Compound; Space group; Method; Mean atomic volume [Å3/atom]; measured
SrBa; Pm-3m; MS1; 62.4; -
IrAsTe; P2_13; MS2; 19.4; -
ZrHfY; P3m1; DFT (LDA); 23.3; -
IrGa2; Fddd; r2SCAN+rVV10; 16.0; IrGa2 (Cmcm): volume 15.32 Å³/atom (diffraction)
Ni3Fe3Sb4; Pm; r2SCAN+rVV10; 16.4; -
SnNi6Ca2C; R-3m; SevenNet-0 (machine-learned potential); 15.7; -
TiPb6O8; P2_1; DFT (r2SCAN); 19.7; -
Ga6CdMgBa2; C222; PET-OMAD-S (machine-learned potential); 23.0; -